## In<sub>2</sub>Ga<sub>3</sub>AlN<sub>6</sub> [No. 156]
HSE06@PBE results
theoretical E<sub>gap</sub>: 1.64 eV

## Ac<sub>7</sub>Pt<sub>4</sub>As<sub>6</sub> [No. 166]
r2SCAN results
theoretical E<sub>gap</sub>: 0.00 eV

## GdPtAs [No. 194]
r2SCAN results
bulk modulus: 119 GPa

## ZrSSe, two-dimensional crystal
LDA results
nearest-neighbor distance averaged over all atoms: 2.566 Å
thickness between the outermost atoms: 3.005 Å
lattice parameter a: 3.649 Å
⟨d<sub>NN</sub>⟩ (Zr site, 6-fold coordination): 2.590 Å

## tetragonal PbTiO3 [P4mm], +2.4% biaxial strain in the (001) plane
PW91+SOC results
remark: doubtful: it relaxed to a cell whose proportions differ from the given one's by over 8%
V/N: 13.8 Å^3/atom
measured: unstrained PbTiO3 (P4mm): volume 12.62 Å³/atom (298 K, diffraction)

## CsPa<sub>2</sub>S<sub>6</sub> [No. 71]
r²SCAN+rVV10 results
mass per unit volume: 5.71 g cm⁻³
E<sub>compound</sub> − E<sub>competing</sub> phases: 97 meV/atom
crystal binding energy relative to isolated atoms: 5.28 eV/atom
N(E<sub>F</sub>): 0.48 per eV per atom

## TiMn [No. 221]
r2SCAN results
mass per unit volume: 6.16 g cm⁻³
E<sub>compound</sub> − E<sub>competing</sub> phases: -30 meV/atom
crystal binding energy relative to isolated atoms: 4.08 eV/atom
N(E<sub>F</sub>): 0.89 per eV per atom

## K<sub>5</sub>AuSb<sub>2</sub> [No. 166]
HSE06 results
theoretical minimum direct energy gap: 1.78 eV

## NiAs-type cobalt monoantimonide [No. 194], (10-11) surface
PET-MAD, on a structure that it relaxed and DFT didn't results
hydrogen adatom adsorption energy E<sub>ad</sub> predicted by an ML potential on its own relaxed structure: -0.25 eV
MLIP adsorption energy of CO (MLIP-relaxed structure): -1.90 eV
difference in adsorption energies (H minus CO) from geometry optimisation with a machine-learned force field: 1.65 eV

## B<sub>2</sub>NP [No. 8], -0.75% uniaxial strain along [010]
PBE+D3 results
theoretical E<sub>gap</sub>: 0.00 eV

## K<sub>4</sub>CuHgO<sub>4</sub> [No. 74]
r²SCAN+rVV10 results
remark: the magnetic order is undecided
largest atomic magnetic moment: 0.51 μB
spontaneous magnetization: 0.04 T
absolute spin polarisation at the Fermi level: 25 %
magnetic energy difference ΔE = E<sub>other</sub> − E<sub>FM</sub> (lowest-energy other order): 0.1 meV per magnetic atom

## KGaCr<sub>2</sub>O<sub>8</sub> [No. 12]
r²SCAN+rVV10 results
mass per unit volume: 3.31 g cm⁻³
E<sub>compound</sub> − E<sub>competing</sub> phases: -27 meV/atom
crystal binding energy relative to isolated atoms: 4.84 eV/atom

## K<sub>4</sub>ZnCrSe<sub>4</sub> [No. 67]
PBE results
E<sub>form</sub>: -0.91 eV/atom

## magnesium hexafluorosilicate [No. 148], gap: HSE06, wavelength: 157, thickness: 500
r2SCAN results
theoretical Kane energy parameter of the lowest vertical band-to-band transition: 0.00 eV

## Bi3As [Cm]
PBE results
theoretical E<sub>gap</sub>: 0.00 eV

## ordered Ge<sub>0.25</sub>Si<sub>0.75</sub> [No. 160], at 3 GPa
GW (G0W0@PBE) results
theoretical E<sub>gap</sub>: 0.99 eV

## TaVB4 [P6/mmm]
r2SCAN results
bulk modulus: 304 GPa

## ordered Sc<sub>0.5</sub>Al<sub>0.5</sub>N [No. 156], -3% biaxial strain in the (0001) plane
LAK results
remark: doubtful
CBM effective mass: 0.89 m₀

## Li/Cd co-doped CuI (Li: 10^15.1 cm⁻³, Cd: 10^15 cm⁻³, growth temperature: 200 °C, anion share: 0.85)
HSE (33% exact exchange) defect energies with mass action results
log10 p (cm^-3): 20.24
base-10 logarithm of the equilibrium solubility in cm⁻³: 20.25
solute supersaturation Δμ: -0.222 eV

## 3R-tungsten disulfide
r²SCAN, of the electrons alone, at long wavelengths results
optical birefringence: 1.307
optical index n: 3.272
measured: WS2 (P63/mmc): size of the birefringence 1.31 (roughly, optically negative, for light of 1,550 nm, by spectroscopic ellipsometry, on exfoliated multilayer flakes); WS2 (layered, uniaxial, P63/mmc): refractive index 2.44 (at 1550 nm, along c, spectroscopic ellipsometry)

## Ti<sub>2</sub>CO [No. 166]
r2SCAN results
E<sub>form</sub>: -1.99 eV/atom

## Cs<sub>3</sub>Y<sub>2</sub>Sb<sub>3</sub> [No. 59]
HSE06 results
theoretical minimum direct energy gap: 1.42 eV

## LiCaFeN<sub>2</sub> [No. 14]
r2SCAN results
DOS effective mass of electrons m<sub>de</sub>: 2.22 m₀
lightest principal electron mass: 1.19 m₀
electron effective mass in the heaviest direction: 1.91 m₀
CB to CB+1 separation ΔE at the CBM k-point: 0.00 eV
m*<sub>DOS</sub>,h: 1.72 m₀
hole effective mass in the lightest direction: 1.15 m₀

## strontium hydride chloride [No. 129]
r²SCAN+rVV10 results
mass per unit volume: 3.57 g cm⁻³
E<sub>compound</sub> − E<sub>competing</sub> phases: -55 meV/atom
crystal binding energy relative to isolated atoms: 3.75 eV/atom
measured: density 3.52 g/cm³ (PbFCl type)